{"formula": "monoclinic K₅AmO₆", "sg": "No. 12", "xc": "r²SCAN", "O 2p orbital occupancy per atom": 4.8, "DOS-weighted average of E − E_VBM over occupied O 2p states [eV]": -2.23}
{"formula": "triclinic TaNb₃Mn₈", "sg": "No. 1", "xc": "r²SCAN", "D(EF) [per eV per atom]": 0.79}
{"formula": "orthorhombic Sr₂TaO₃N", "sg": "No. 63", "xc": "r²SCAN + spin-orbit coupling", "Seebeck coefficient Sa of the undoped material at 900 K [μV K⁻¹]": -414, "intrinsic b-axis thermopower at 900 K [μV K⁻¹]": -417, "thermopower S (undoped, c direction, 900 K) [μV K⁻¹]": -148}
{"formula": "orthorhombic KCuHfSe₃", "sg": "No. 63", "xc": "HSE06", "computed minimum direct energy gap [eV]": 1.18, "bandgap calculated with spin–orbit coupling (SOC) [eV]": 1.12, "ρ_calc [g cm⁻³]": 5.88, "energy above the convex hull of competing phases [meV/atom]": 9, "experiment": "KCuHfSe3 (P21/m): band gap = 1.3 eV (powder, diffuse reflectance)"}
{"formula": "Al₀.₆₈₇₅Ga₀.₃₁₂₅As/In₀.₆₈₇₅Ga₀.₃₁₂₅P heterostructure on a (110) GaAs substrate", "xc": "HSE06 + spin-orbit coupling", "conduction band offset of In₀.₆₈₇₅Ga₀.₃₁₂₅P with respect to Al₀.₆₈₇₅Ga₀.₃₁₂₅As [eV]": -0.235, "valence band offset of Al₀.₆₈₇₅Ga₀.₃₁₂₅As with respect to In₀.₆₈₇₅Ga₀.₃₁₂₅P [eV]": -0.021, "computed bandgap of Al₀.₆₈₇₅Ga₀.₃₁₂₅As [eV]": 1.950, "computed bandgap of In₀.₆₈₇₅Ga₀.₃₁₂₅P [eV]": 1.693}
{"formula": "hexagonal WSeS", "sg": "No. 187", "case": "free carriers (electrons)", "xc": "HSE06 + spin-orbit coupling", "peak relaxation-time-normalized power factor at 300 K [×10¹⁰ W/(m K² s)]": 8.8, "peak relaxation-time-normalized power factor at 600 K [×10¹⁰ W/(m K² s)]": 20, "peak relaxation-time-normalized power factor at 900 K [×10¹⁰ W/(m K² s)]": 36}
{"formula": "monoclinic K₂MnHf₂Se₆", "sg": "No. 12", "xc": "r²SCAN+rVV10", "Mn quadrupolar coupling constant CQ (absolute value) [MHz]": 1.53, "max. NQR freq. (Mn) [MHz]": 0.450, "electric field gradient Vzz at Hf [×10²¹ V/m²]": -2.17, "asymmetry parameter of the electric field gradient at Hf": 0.30, "Hf quadrupolar coupling constant CQ (absolute value) [MHz]": 177, "max. NQR freq. (Hf) [MHz]": 37.6}
{"formula": "tetragonal AgCuZnGeTe₄", "sg": "No. 82", "case": "-1.5% (001) biaxial strain", "xc": "r²SCAN", "DOS near EF (about ±0.2 eV) [states/eV per atom]": 0.064, "strain-induced change in total energy [meV/atom]": 2.405, "mean in-plane stress σ∥ (positive = tensile) [GPa]": -0.903}
{"formula": "orthorhombic UAl", "sg": "No. 51", "xc": "r²SCAN", "V/N [A^3/atom]": 18.4}
{"formula": "monoclinic Co₇Ir₃", "sg": "No. 12", "case": "Ir-193 Moessbauer spectrometry", "xc": "r²SCAN", "average isomer shift relative to Ir metal [mm/s]": 0.60}
{"formula": "orthorhombic SiSeS", "sg": "No. 46", "xc": "r²SCAN + spin-orbit coupling", "hole-band spin splitting [meV]": 0.00, "CB spin splitting [meV]": 4}
{"formula": "ilmenite CdSnO3", "sg": "R-3", "case": "Cu substituting for Cd, 1 in 8", "xc": "PBEsol+U", "cell spin magnetic moment [Bohr magnetons]": 1, "largest atomic spin magnetic moment [Bohr magnetons]": 0.578}
{"formula": "monoclinic AuRh₂Te₄", "sg": "No. 12", "xc": "r²SCAN", "bandgap calculated with spin–orbit coupling (SOC) [eV]": 0.00}
{"formula": "orthorhombic Zr₄PtC₂", "sg": "No. 63", "xc": "r²SCAN", "DOS at EF with SOC [per eV per atom]": 0.42, "cohesion energy calculated with SO coupling [eV/atom]": 7.05}
{"formula": "monoclinic YMg₃Ni₂", "sg": "No. 12", "xc": "r²SCAN", "worst-axis ρ0λ [×10⁻¹⁶ Ω m²]": 23.2}
{"formula": "orthorhombic CaLa₄Bi₅", "sg": "No. 71", "xc": "r²SCAN+rVV10", "average interband contribution to Im(ε) in the 800–2500 nm range": 13}
{"formula": "monoclinic Zr₅N₆", "sg": "No. 12", "xc": "r²SCAN+rVV10", "γ (most stable face and termination) [J m-2]": 1.54, "Φ (lowest-energy face, lowest-energy termination) [eV]": 2.65}
{"formula": "zeta-Mn₂N", "xc": "r²SCAN", "electric field gradient Vzz at Mn [×10²¹ V/m²]": -6.18, "asymmetry parameter of the electric field gradient at Mn": 0.60, "Mn quadrupolar coupling constant CQ (absolute value) [MHz]": 49.3, "max. NQR freq. (Mn) [MHz]": 13.9, "electric field gradient Vzz at N [×10²¹ V/m²]": 0.80, "asymmetry parameter of the electric field gradient at N": 0.44}
{"formula": "rhombohedral K₂Sr(SeO₄)₂", "sg": "No. 166", "xc": "r²SCAN", "V/N [A^3/atom]": 15.1}
{"formula": "NaCl-type HgPo", "xc": "HSE06+D3", "magnetic moment per atom [μB per atom]": 0.00}
{"formula": "orthorhombic La₃YGe₂C", "sg": "No. 71", "xc": "r²SCAN", "remark": "metallic, and in good metals electrons carry most of the heat", "Pugh's ratio B/G": 1.65, "vl [km/s]": 4.51, "shear sound velocity [km/s]": 2.61, "mean acoustic wave velocity [km/s]": 2.90, "Debye temp. [K]": 286, "minimum phonon thermal conductivity [W m⁻¹ K⁻¹]": 0.59}
{"formula": "orthorhombic LiLuMnO₃", "sg": "No. 63", "xc": "r²SCAN+U", "separation of the two highest valence bands in the VBM spin channel [eV]": 0.00}
{"formula": "tetragonal LaCoIrSn₂", "sg": "No. 129", "xc": "r²SCAN", "formation enthalpy [eV/atom]": -0.47}
{"formula": "orthorhombic Rh₅Ge₃", "sg": "No. 65", "xc": "PBEsol", "frequency of the lowest Γ-point optical mode (negative values denote imaginary frequencies) [1/cm]": -72.02}
{"formula": "HfZrO₄", "sg": "No. 7", "case": "Mg_Hf-La_Hf pair, ordered alloy phase", "xc": "HSE06", "remark": "the host may rearrange around Mg_Hf(0)", "binding energy Eb (neutral pair from neutral constituents, positive means attraction) [eV]": 1.37}
{"formula": "CaRh2GaGe", "sg": "P4/nmm", "xc": "r²SCAN", "stiffness matrix element C11 [GPa]": 176, "stiffness matrix element C12 [GPa]": 84.1, "stiffness matrix element C13 [GPa]": 109, "stiffness matrix element C33 [GPa]": 175, "stiffness matrix element C44 [GPa]": 37.9, "stiffness matrix element C66 [GPa]": 53.0}
{"formula": "Fe2Rh3Pd", "sg": "P4/mmm", "xc": "r²SCAN + spin-orbit coupling", "palladium orbital moment m_orb for S ∥ c [Bohr magnetons]": 0.047, "orbital contribution to the Pd magnetic moment with spins oriented along the a axis [Bohr magnetons]": 0.040}
{"formula": "double perovskite La₂MgTiO₆", "case": "(101̄) facet", "xc": "r²SCAN", "surface energy [J m-2]": 1.32}
{"formula": "MgPdAuZn", "sg": "Pmmm", "xc": "r²SCAN", "Bader volume averaged over Mg sites [Å^3]": 5.3, "Bader volume averaged over Pd sites [Å^3]": 20.5, "Bader volume averaged over Au sites [Å^3]": 23.4, "Bader volume averaged over Zn sites [Å^3]": 12.9}
{"formula": "rhombohedral Y₂N", "sg": "No. 166", "xc": "r²SCAN+rVV10", "dNN(Y–N) [Å]": 2.42}
{"formula": "orthorhombic Ba₂NbO₃N", "sg": "No. 63", "xc": "r²SCAN", "E_hull [meV/atom]": 0.0, "cohesive energy [eV/atom]": 6.06, "ρ_calc [g cm⁻³]": 6.23}
{"formula": "Au7Pt", "sg": "I4/mmm", "xc": "r²SCAN", "remark": "doubtful", "unit-cell parameter c [Å]": 15.96}